When wurtzite ZnS (P63mc) is calculated with MS2, the K0 is 80 GPa. Measurements on it find a bulk modulus of 80 GPa (energy-dispersive x-ray diffraction in a diamond anvil cell).
We ran r2SCAN+rVV10 on CdAlAsSe (R3m) and found that its K0 is 65 GPa.
When CuV3(PO4)4 (Pm) is calculated with r2SCAN+U, the K0 is 57 GPa.
When La4Mg (I4/mmm) is calculated with r²SCAN, the K0 is 27 GPa.
We ran r2SCAN+U on CaNiGe2O6 (C2/c) and found that its K0 is 114 GPa.
We ran PET-OMAD-S (machine-learned potential) on Nb5Ta2 (R-3m) and found that its K0 is 154 GPa.
When Ti6FeAs2 (P-62m) is calculated with r²SCAN, the K0 is 141 GPa.
We ran MACE-MPA-0 (machine-learned potential) on Cd2SnS3 (P-3m1) and found that its K0 is 67 GPa.
We ran r²SCAN on HfTi3C2Sb2 (P3m1) and found that its K0 is 147 GPa.
We ran GGA-PBEsol on infinite-layer CaCuO2 and found that its K0 is 134 GPa. As measured, it has a bulk modulus of 96 GPa.
We ran r²SCAN on BaSn2 (Fd-3m) and found that its K0 is 40 GPa.
We ran MACE-MPA-0 (machine-learned potential) on Ti4WRu (P4/mmm) and found that its K0 is 147 GPa.
When CuAl7 (Fm-3m) is calculated with r²SCAN, the K0 is 99 GPa.
When Mn6Fe7 (I4/mmm) is calculated with r²SCAN, the K0 is 111 GPa.
We ran r²SCAN on MgHfPd2Ga2 (P-3m1) and found that its K0 is 103 GPa.
We ran PET-OMat-S (machine-learned potential) on Zr3Ta2AlC2 (P3m1) and found that its K0 is 135 GPa.
We ran r²SCAN on pyrochlore neodymium stannate and found that its K0 is 181 GPa. As measured, it has a bulk modulus of 199 GPa (polycrystal, ultrasonic resonance).
When LaIr2Ga3 (Cmcm) is calculated with r²SCAN, the K0 is 135 GPa.
We ran r²SCAN on Zn3Ga5 (R-3m) and found that its K0 is 68 GPa.
When sanguite (potassium copper trichloride) is calculated with r²SCAN, the K0 is 18 GPa.
We ran r²SCAN on NaZnSiO3(OH) (P2_12_12_1) and found that its K0 is 73 GPa.
When Na2Li3CoO4 (Pnnm) is calculated with r2SCAN+U, the K0 is 77 GPa.
When La2Sc2Si2O (I4/mmm) is calculated with GGA-PBEsol, the K0 is 86 GPa.
We ran PET-MAD-S 1.6 (machine-learned potential) on InAl3SbAs3 (P3m1) and found that its K0 is 61 GPa.
When MgFe3Cr8O16 (P-4m2) is calculated with r2SCAN+U, the K0 is 191 GPa.
We ran r²SCAN on Mg4Ni2Ga3 (C2/m) and found that its K0 is 74 GPa.
When MoCr4Ir (F-43m) is calculated with r²SCAN, the K0 is 256 GPa.
When cubic BaNbO3 is calculated with r²SCAN, the K0 is 185 GPa.
We ran r2SCAN+U on MgCr2O2(PO4)2 (P1) and found that its K0 is 120 GPa.
We ran r²SCAN on CrPtAl (P6_3/mmc) (remark: not the ground state) and found that its K0 is 153 GPa.
We ran r²SCAN on MgGaAlSe3Te (P1) and found that its K0 is 36 GPa.
We ran r2SCAN+rVV10 on C9H8Cl3NO2 (P-1) and found that its K0 is 13 GPa.